First-principles data

At the r2SCAN+U+rVV10 level, Rb2MoI2Br4 (space group No. 12) shows a calculated least direct gap of 0.63 eV and a calculated band gap with spin-orbit coupling of 0.44 eV.
According to HSE06, B2TeO5 (space group No. 15) has a calculated least direct gap of 5.06 eV, a calculated band gap with spin-orbit coupling of 4.96 eV and a calculated least direct gap with spin-orbit coupling of 5.03 eV.
According to HSE06, C4H5N3O4S (space group No. 14) has a calculated least direct gap of 4.13 eV and a calculated band gap with spin-orbit coupling of 4.13 eV.
At the HSE06 level, RbLi3U4S12 (space group No. 204) shows a calculated least direct gap of 2.23 eV.
According to r2SCAN, LaMnN2 (space group No. 59) has a calculated least direct gap of 0.70 eV.
At the HSE06 level, AgCuAsO4 (space group No. 82) shows a calculated least direct gap of 2.96 eV.
According to HSE06, EuMgF4 (space group No. 63) has a calculated least direct gap of 3.16 eV.
At the HSE06 level, Na2NpPuCl8 (space group No. 10) shows a calculated least direct gap of 2.69 eV.
At the HSE06+D3 level, GeSiO3 (space group No. 148) shows a calculated least direct gap of 3.16 eV, a density of 4.01 g/cm³ and an energy above competing phases of 775 meV/atom.
At the HSE06 level, NaLaUS4 (space group No. 74) shows a calculated least direct gap of 2.36 eV.
According to HSE06, YbUO4 (space group No. 166) has a calculated least direct gap of 2.10 eV.
According to r2SCAN+rVV10, As2Se2S (space group No. 160) has a calculated least direct gap of 0.86 eV.
At the r2SCAN level, B2 cesium auride shows a calculated least direct gap of 1.88 eV.
According to HSE06, Nb2NiS5 (space group No. 63) has a calculated least direct gap of 0.33 eV, a calculated band gap with spin-orbit coupling of 0.33 eV and a calculated least direct gap with spin-orbit coupling of 0.33 eV.
At the HSE06 level, CsGdZnSe3 (space group No. 63) shows a calculated least direct gap of 3.09 eV.
At the HSE06 level, LiUF5 (space group No. 88) shows a calculated least direct gap of 3.34 eV.
In the lab, CrTaO4 (alloy, P42/mnm) shows a band gap of 2.82 eV (UV-vis diffuse reflectance). According to HSE06, chromium tantalate (space group No. 109) has a calculated least direct gap of 4.04 eV.
According to r2SCAN+rVV10, YbInBr3 (space group Cmcm) has a calculated least direct gap of 0.36 eV and a calculated band gap with spin-orbit coupling of 0.00 eV.
According to HSE06, Sr4Ir6O19 (space group I23) has a calculated least direct gap of 0.56 eV.
At the HSE06 level, Al2SbP (space group No. 122) shows a calculated least direct gap of 1.79 eV, a calculated band gap with spin-orbit coupling of 1.70 eV and a calculated least direct gap with spin-orbit coupling of 1.70 eV.
When Ca3AlSb3 (Pnma) is measured, the band gap is 0.65 eV. At the HSE06 level, Ca3AlSb3 (space group No. 62) shows a calculated least direct gap of 0.76 eV, a calculated band gap with spin-orbit coupling of 0.56 eV and a calculated least direct gap with spin-orbit coupling of 0.56 eV.
According to r2SCAN+rVV10, C15H15NO5 (space group No. 2) has a calculated least direct gap of 2.70 eV.
According to r2SCAN+U, Na2Ni3(PO4)2(OH)2 (space group C2/m) has a calculated least direct gap of 4.05 eV.
At the r2SCAN level, NaHf2N3 (space group Cmcm) shows a calculated least direct gap of 1.04 eV and a calculated band gap with spin-orbit coupling of 1.03 eV.
At the r2SCAN level, YAuSe2 (space group No. 7) shows a calculated least direct gap of 1.05 eV and a calculated band gap with spin-orbit coupling of 0.71 eV.
At the HSE06 level, TcBr4 (space group P2/c) shows a calculated least direct gap of 2.26 eV.
At the HSE06 level, Ba6Er2Ga4O15 (space group P2/c) (remark: 4f levels left out) shows a calculated least direct gap of 5.24 eV.
According to HSE06, EuAmZr2O7 (space group No. 74) has a calculated least direct gap of 1.10 eV.
At the HSE06 level, K3CdB5O10 (space group P21/c) shows a calculated least direct gap of 5.73 eV and a calculated band gap with spin-orbit coupling of 5.67 eV.
At the r2SCANh level, Cu2BeGeS4 (space group I-4) shows a calculated least direct gap of 2.24 eV, a calculated band gap with spin-orbit coupling of 2.09 eV, a density of 4.09 g/cm³ and an energy above competing phases of -12 meV/atom.
At the HSE06 level, C11H9NO4 (space group No. 4) shows a calculated least direct gap of 4.06 eV and a calculated band gap with spin-orbit coupling of 4.06 eV.
At the r2SCANh level, ZnGa2AlGeN5 (space group P1) shows a calculated least direct gap of 2.86 eV, a density of 5.61 g/cm³ and an energy above competing phases of 38 meV/atom.